Calculated properties

Rb2YOs3O12 (space group R-3m)
functional: DFT (r2SCAN)
magnetic moment: 0.1 μB/atom

AlLa₃Ge (space group Pmc2₁)
functional: DFT-PBEsol
magnetic moment: 0.0 μB/atom

GaCo₄Y (space group F4̄3m)
functional: hybrid DFT (HSE06)
magnetic moment: 1.2 μB/atom
lab value: GaCo4Y (alloy, P6/mmm): saturation moment per atom 0.7167 μB (4 K, magnetisation to 9 T)

PuNTe (space group P4/nmm), biaxial ε_∥ = +3%, (001) plane
functional: MS0
magnetic moment: 1.1 μB/atom

Chevrel phase Mo₆LiS₈
functional: DFT (r2SCAN)
magnetic moment: 0.0 μB/atom

InPtZrLi (space group F4̄3m)
functional: DFT (r2SCAN)
magnetic moment: 0.0 μB/atom

EuNiSn3 (space group I4mm)
functional: BEEF-vdW
magnetic moment: 1.4 μB/atom

CeFrSe₂ (space group R3̄m)
functional: r2SCAN+rVV10
magnetic moment: 0.0 μB/atom